Simulation summary

Calculations on orthorhombic CaRhBi intermetallic (Pnma, orthorhombic) with r²SCAN+rVV10 yield a volume of 23 Å³ per atom.
Calculations on HfCo (Immm) with DFT (r2SCAN) yield a density of 12.5 g/cm³.
With DFT (r2SCAN), we obtain for tetragonal Pt8Al intermetallic (I4/mmm, tetragonal) a magnetic moment of 0.0 μB per atom.
Calculations on triclinic BaCr(BO3)2 (P-1, triclinic) with hybrid DFT (HSE06) yield a calculated band gap of 1.8 eV.
As measured, BiInSe3 (alloy, R-3m) has a band gap of 0.85 eV (film, optical). Calculations on orthorhombic BiInSe3 (bismuth indium selenide) (Cmc21, orthorhombic) with GW (G0W0 from r²SCAN) yield a calculated least direct gap of 1.92 eV, a quasiparticle weight at valence top of 0.76, a quasiparticle weight at conduction bottom of 0.78, a calculated band gap with spin-orbit coupling of 1.26 eV and a calculated least direct gap with spin-orbit coupling of 1.63 eV.
With DFT (r2SCAN), we obtain for hexagonal Na6MnO4 (sodium manganese oxide) (P63mc, hexagonal) a volume of 13 Å³ per atom.
Calculations on orthorhombic SrGa2Te4 (strontium gallium telluride) (Cccm, orthorhombic) with r²SCAN+rVV10 yield a rms displacement at 298 K (Te, a) of 0.113 Å, a rms displacement at 298 K (Te, b) of 0.117 Å and a rms displacement at 298 K (Te, c) of 0.116 Å.
Measurements on SrNb2O6 (P21/c) find a band gap of 4.18 eV (powder, UV-vis diffuse reflectance absorption edge). Calculations on SrNb2O6 (P21/c) with GW (G0W0 from r²SCAN) yield a calculated band gap of 4.9 eV.
With r²SCAN+rVV10, we obtain for tetragonal CaPdBi2 intermetallic (P4/nmm, tetragonal) a nearest neighbours (Pd–Bi) of 2.78 Å, a nearest neighbours (Ca–Pd) of 3.23 Å and a nearest neighbours (Bi–Bi) of 3.28 Å.
With r²SCAN+rVV10, we obtain for ZnO-In2O3-SnO2-Ga2O3 glass (20.7 mol% SnO2, 17.7 mol% In2O3 and 4.3 mol% Ga2O3, balance ZnO) (remark: a learned potential made the glass) a density of 6.245 g/cm³, a Young's modulus of 108.867 GPa, a mean coordination of the cations of 4.957, a mean bond length of 2.056 Å and a formation energy of -1.708 eV/atom.
Calculations on n-type carriers in tetragonal AgAlSiS4 (I-4, tetragonal) with r²SCAN+SOC yield a Seebeck coefficient at 900 K (doping 1e+18 per cm³) of -695 μV/K, a Seebeck coefficient at 900 K (doping 1e+19 per cm³) of -497 μV/K, a Seebeck coefficient at 900 K (doping 1e+20 per cm³) of -307 μV/K and a Seebeck coefficient at 900 K (doping 1e+21 per cm³) of -143 μV/K.
With r²SCAN+rVV10 shifted to the HSE06 gap, we obtain for K2TlPaSe4 (P2/m) a refractive index at 589 nm (nearly perpendicular to the bc plane) of 2.37, a refractive index at 589 nm (along b) of 2.72 and a refractive index at 589 nm (at 9° from c) of 2.94.
Calculations on Sc3As2Se (P63/mmc) (+3% uniaxial strain along [0001]) with vdW-DF-cx yield a density of states within about 0.4 eV of the Fermi level of 0.347 states/eV per atom.
With r²SCAN+D4, we obtain for monoclinic H2Si2O3 (C2, monoclinic) an exfoliation energy of 10.8 meV/Å² and an exfoliation energy without the dispersion term of 2.4 meV/Å².
Calculations on Cr2GeC MAX phase with DFT (r2SCAN) (remark: With all its spins parallel, the crystal lies 52 meV per spin above this order in r2SCAN, which is far more than in the model. So its spins don't follow the model, and none of these values can be relied on) yield a mean spins with what they induce (Cr) of 2.11 μB.
With r²SCAN+rVV10, we obtain for tetragonal Ag2SeS (P-4m2, tetragonal) a plasma frequency along a of 4.67 eV, a plasma frequency along b of 4.67 eV, a plasma frequency along c of 3.78 eV and a highest plasma frequency of any direction of 4.67 eV.
Calculations on SiP2S6 (R3) with r²SCAN and r²SCAN+rVV10 yield a static dielectric constant of 10.
With PET-MAD-S 1.6 (machine-learned potential), we obtain for hexagonal Zr2N2Te (P63/mmc, hexagonal) a lowest optical phonon at the zone centre (negative if imaginary) of 62.96 cm⁻¹.
With r²SCAN+U, we obtain for tetragonal InMo4O6 (indium molybdenum oxide) (P4/mbm, tetragonal) a formation energy of -1.5 eV per atom.
Calculations on the (110) surface of La3Nb2N5Se2 (I4/mmm) (ending in half a plane of N over La3Nb2NSe2) with DFT (r2SCAN) yield a tensile surface stress averaged over directions of -0.4 N/m.
With hybrid DFT (HSE06), we obtain for monoclinic C7H13BF3N (P21/m, monoclinic) a calculated least direct gap of 8.25 eV and a calculated band gap with spin-orbit coupling of 8.19 eV.
With DFT (r2SCAN), we obtain for monoclinic Sr3RuC4 (strontium ruthenium carbide) (C2/m, monoclinic) a states at the Fermi level of 0.12 per eV per atom.
With r²SCAN+rVV10, we obtain for CuInGa4Te8 (P-42m) a nearest neighbours (Cu–Te) of 2.57 Å, a nearest neighbours (Ga–Te) of 2.61 Å and a nearest neighbours (In–Te) of 2.80 Å.
With r²SCAN+SOC, we obtain for positive charge carriers (holes) in hexagonal Ba2Ag2AsP (P-6m2, hexagonal) (remark: The undoped crystal's own electrons and holes change the coefficient by 10 μV/K or more up to 10¹⁸ per cm³ at 600 K and up to 10¹⁹ at 900 K, and the second set's often at heavier doping and lower temperature too. Those values hang on the gap, and on giving electrons and holes the same relaxation time. r2SCAN usually makes a gap too narrow. HSE06 gives these bands a gap of 0.74 eV) a Seebeck coefficient at 600 K (doping 1e+18 per cm³) of 346 μV/K, a Seebeck coefficient at 600 K (doping 1e+19 per cm³) of 282 μV/K and a Seebeck coefficient at 600 K (doping 1e+20 per cm³) of 121 μV/K.
With r²SCAN+rVV10, we obtain for triclinic C14H18CuN4O14 (P-1, triclinic) a magnetic moment of 0.0 μB per atom.
Calculations on monoclinic C14H12CoN4O5 (C2/m, monoclinic) with r²SCAN+rVV10 yield a hole mass within layers of 8.4 m_e, a hole density of states mass of 6.9 m_e, an effective density of valence states at 300 K of 4.5e+20 per cm³, a distance to the next valence band of its spin of 0.11 eV and a distance to the valence top of the other spin of 0.35 eV.
Calculations on tetragonal La5YMg2 intermetallic (I4/mmm, tetragonal) with DFT (r2SCAN) yield a mean Bader basin volume (La) of 35.1 Å³, a mean Bader basin volume (Y) of 33.6 Å³ and a mean Bader basin volume (Mg) of 30.7 Å³.
With r²SCAN+rVV10 with HSE06 band edges, we obtain for V_N in triclinic C18H15CrNO3 (P-1, triclinic) a transition level above valence band (0/-1) of 2.36 eV and a transition level below conduction band (0/-1) of 1.62 eV.
With r²SCAN+SOC, we obtain for n-type carriers in orthorhombic BaMgSnSb2 (barium magnesium tin antimonide) (Cmc21, orthorhombic) (remark: The undoped crystal's own electrons and holes change the coefficient by 10 μV/K or more up to 10²⁰ per cm³ at 300 K, up to 10²⁰ at 600 K and up to 10²⁰ at 900 K, and the second set's often at heavier doping and lower temperature too. Those values hang on the overlap, and on giving electrons and holes the same relaxation time. r2SCAN can close a real gap. HSE06 gives these bands no gap) a Seebeck coefficient at 600 K (doping 1e+18 per cm³) of -12 μV/K, a Seebeck coefficient at 600 K (doping 1e+19 per cm³) of -12 μV/K, a Seebeck coefficient at 600 K (doping 1e+20 per cm³) of -16 μV/K and a Seebeck coefficient at 600 K (doping 1e+21 per cm³) of -29 μV/K.
With DFT (LDA), we obtain for cubic In4SnTe4 (indium tin telluride) (Pa-3, cubic) a volume of 33 Å³ per atom.
With MS2, we obtain for rhombohedral Zn2In2S5 (zinc indium sulfide) (R3m, rhombohedral) a formation energy of -0.6 eV per atom.
With r²SCAN with HSE06 band edges, we obtain for Cr_Ga in orthorhombic Ga2S3 (gallium sulfide) (Imm2, orthorhombic) a transition level above valence band (+1/0) of 0.34 eV, a transition level below conduction band (+1/0) of 2.25 eV, a transition level above valence band (0/-1) of 1.36 eV, a transition level below conduction band (0/-1) of 1.22 eV, a transition level above valence band (-1/-2) of 2.52 eV and a transition level below conduction band (-1/-2) of 0.06 eV.